La6MoO12 [R-3], Ce(La) defect; r²SCAN with HSE06 band edges (remark: further charges may be stable); unpaired electrons (charge +1) 0.00; unpaired electrons (charge 0) 1
Al8C5S2 [P-3m1]; rev-vdW-DF2; formation energy -0.41 eV per atom
FeNbO4 [Pna21]; r²SCAN+U; electron effective mass 6.10 electron masses
CO2 [Pa-3], at 2 GPa; DFT-LDA; volume 11.2 Å³ per atom; vs measured: CO2 (Pa-3) at ambient pressure: volume = 14.82 Å³/atom (150 K, diffraction)
LaAg4Al [Cmmm]; r²SCAN; states at the Fermi level per eV per atom of its element (La 5d) 1.06; states at the Fermi level per eV per atom of its element (La 4f) 0.097; states at the Fermi level per eV per atom of its element (Ag 4d) 0.054; states at the Fermi level per eV per atom of its element (Al 3p) 0.57
ZnSe; r²SCAN; volume 22.7 Å³ per atom; vs measured: volume = 22.55 Å³/atom (diffraction)
ε-Ag3Sn [Pmmn]; DFT-LDA; volume 17.6 Å³ per atom; vs measured: volume = 18.49 Å³/atom (diffraction)
LaAl2 [P6/mmm]; r²SCAN; resistivity times mean free path along worst axis 26.1 ×10⁻¹⁶ Ω m²
Lu3GaC [Pm-3m]; PET-OMat-S (machine-learned potential); lowest optical phonon at the zone centre (negative if imaginary) 72.97 cm⁻¹
Sr2Ir2GaGe [P4mm]; HSE; density of states within about 0.2 eV of the Fermi level 0.416 states/eV per atom
Ag5F [Cmmm]; r²SCAN; unscreened plasma energy of free electrons 6.05 eV; least unscreened plasma energy over polarisations 4.84 eV; plasmonic quality −ε1/ε2 at 633 nm 1.5; sunlight absorbed by an opaque piece 32 %; daylight through a 10 nm film 62 %; width of hyperbolic range 0.00 eV
Mo4SSe6Te [P3m1]; r²SCAN+D3(BJ); lattice constant a 3.311 Å; lattice constant c 26.15 Å
Sn3Pb3Si2 [P3m1]; DFT-LDA; lowest optical phonon at the zone centre (negative if imaginary) 22.41 cm⁻¹
Pb8S3Se3Te2 [Pm], neutral F(i) defect, 32 atoms/cell; optB88-vdW (remark: doubtful: the cells may differ in a second way, such as a distortion that only some of them made, so their differences needn't come from the stated change); calculated widest gap near the Fermi level 0.567 eV; calculated gap between filled and empty levels 0.000 eV
C4H6CdO2S4 [C2/c]; r²SCAN+rVV10; volume 12.9 Å³ per atom; vs measured: volume = 13.21 Å³/atom (123 K, diffraction)
ZnSn2 [Fm-3m]; r²SCAN; states at the Fermi level per eV per atom of its element (Zn 3d) 0.011; states at the Fermi level per eV per atom of its element (Sn 5s) 0.076; states at the Fermi level per eV per atom of its element (Sn 5p) 0.35
BaMg2Si2 [P21/m]; r²SCAN; field gradient Vzz (Ba) 6.59 ×10²¹ V/m²; field gradient's asymmetry (Ba) 0.03; quadrupole coupling size (Ba) 37.6 MHz; highest NQR line (Ba) 18.8 MHz
Sr3(BO3)P [P63/mmc], negative charge carriers (e⁻); r²SCAN + SOC; Seebeck coefficient at 600 K (doping 1e+18 per cm³) -628 μV/K; Seebeck coefficient at 600 K (doping 1e+19 per cm³) -434 μV/K; Seebeck coefficient at 600 K (doping 1e+20 per cm³) -268 μV/K; Seebeck coefficient at 600 K (doping 1e+21 per cm³) -142 μV/K
KSr2TiCl8 [P2/m]; r²SCAN+U+rVV10; volume 29.4 Å³ per atom
YNbGe [I4/mmm]; r²SCAN; lattice constant a 4.012 Å; lattice constant c 15.74 Å; density 6.671 g/cm³; mean distance to the nearest neighbour 2.857 Å
Ba2N2Te [C2/m]; rev-vdW-DF2; volume 27.3 Å³ per atom
Zn2AlO2N [Cmc21], Co(Zn) defect; r²SCAN with HSE06 band edges (remark: further charges may be stable); zero phonon line (electron capture at charge +1) 2.03 eV; relaxation energy (electron capture at charge +1) 0.71 eV; mean phonon energy (electron capture at charge +1) 74 meV; lower bound on the Huang Rhys factor (electron capture at charge +1) 9.7; classical barrier to nonradiative capture (electron capture at charge +1) 0.61 eV; emission peak if radiative (electron capture at charge +1) 1.31 eV
Ca2Zr3O8 [C2/m], p-type conduction; r²SCAN + SOC; Seebeck coefficient at 900 K (doping 1e+18 per cm³) 838 μV/K; Seebeck coefficient at 900 K (doping 1e+19 per cm³) 640 μV/K; Seebeck coefficient at 900 K (doping 1e+20 per cm³) 442 μV/K; Seebeck coefficient at 900 K (doping 1e+21 per cm³) 244 μV/K
AgGa2O2(PO4) [C2/c]; r²SCAN; energy above hull 75 meV/atom; cohesive energy 4.78 eV/atom; density 4.90 g/cm³
TiCu8 [I4/mmm]; r²SCAN; elastic constant (C11) 225 GPa; elastic constant (C12) 91.9 GPa; elastic constant (C13) 148 GPa; elastic constant (C33) 185 GPa; elastic constant (C44) 87.1 GPa; elastic constant (C66) 29.0 GPa
Sr2NF [Fd-3m], C(N) defect, growth conditions most conducive to defect formation; r²SCAN with HSE06 band edges (remark: further charges may be stable); formation energy with Fermi level in mid gap 3.01 eV
CaY2Sc [R3m]; r²SCAN; nearest neighbours (Y–Sc) 3.41 Å; nearest neighbours (Ca–Ca) 3.58 Å
Ca3Fe4Ga4 [I-43m]; r²SCAN; formation energy -0.22 eV per atom
Cu4Hf7S16 [R3m]; r²SCAN; distance to the next valence band 0.00 eV
KNaThF6 [P-3]; r²SCAN; rms displacement at 298 K (K, c) 0.111 Å; rms displacement at 298 K (K, perpendicular to c) 0.129 Å; rms displacement at 298 K (Na, c) 0.178 Å; rms displacement at 298 K (Na, perpendicular to c) 0.118 Å; rms displacement at 298 K (Th, c) 0.082 Å; rms displacement at 298 K (Th, perpendicular to c) 0.083 Å
IrAsP [P21/c]; r²SCAN; bulk modulus 187 GPa
CaGe2As2 [P42mc]; r²SCAN; volume 24.1 Å³ per atom